DFT results

Mn2W5 [C2/m] by DFT (r2SCAN) -> volume per atom 15.0 Å^3/atom
CsLiMnTe₂ (cesium lithium manganese telluride) [I4̄m2], ε_biax = +0.8% in the (001) plane by DFT (r2SCAN) (remark: not the ground state) -> volume per atom 33.4 Å^3/atom
ordered Hf₀.₅Zr₀.₅O₂ [Pc] by DFT (r2SCAN) -> volume per atom 11.7 Å^3/atom
ordered Ge₀.₅Si₄.₅C [Pmm2] by DFT (PBEsol) -> volume per atom 16.4 Å^3/atom
ZnVAlO4 [Imma] by hybrid DFT (HSE06) -> volume per atom 10.1 Å^3/atom
SrMg₃Pd₂ intermetallic [P6/mmm] by DFT (r2SCAN) -> volume per atom 21.9 Å^3/atom
β-Ti₃Au [Pm3̄n] by DFT (r2SCAN) -> volume per atom 16.5 Å^3/atom [observed: volume = 16.54 Å³/atom (diffraction)]
Sc4InAl [Amm2] by PET-MAD-S 1.6 (machine-learned potential) -> volume per atom 22.2 Å^3/atom
Ba₂HfO₄ (barium hafnium oxide) [I4/mmm] by hybrid DFT (HSE06) -> volume per atom 16.7 Å^3/atom
Cr₃S₂ (chromium sulfide) [I4/mmm] by HSE06+D3(BJ) -> volume per atom 12.7 Å^3/atom
alpha-Ta₂C [P3̄m1] by DFT (PBEsol) -> volume per atom 13.6 Å^3/atom [observed: volume = 13.77 Å³/atom (293 K, diffraction)]
InS (indium sulfide) [Pnnm], ε_biax = -0.8% in the (001) plane by DFT (r2SCAN) -> volume per atom 24.6 Å^3/atom [observed: unstrained InS (Pnnm): volume = 23.29 Å³/atom (diffraction)]
full-Heusler ScCo₂Sn, pressure: 5 GPa by DFT (r2SCAN) -> volume per atom 14.3 Å^3/atom [observed: ScCo2Sn (Fm-3m) at ambient pressure: volume = 14.81 Å³/atom (diffraction)]
Pd4Zn [Fdd2] by DFT (r2SCAN) -> volume per atom 14.8 Å^3/atom
BaRhSi (barium rhodium silicide) [P2₁3] by DFT (PBEsol) -> volume per atom 23.9 Å^3/atom
Ni₆ZnPb intermetallic [P6̄m2] by DFT (r2SCAN) -> volume per atom 12.3 Å^3/atom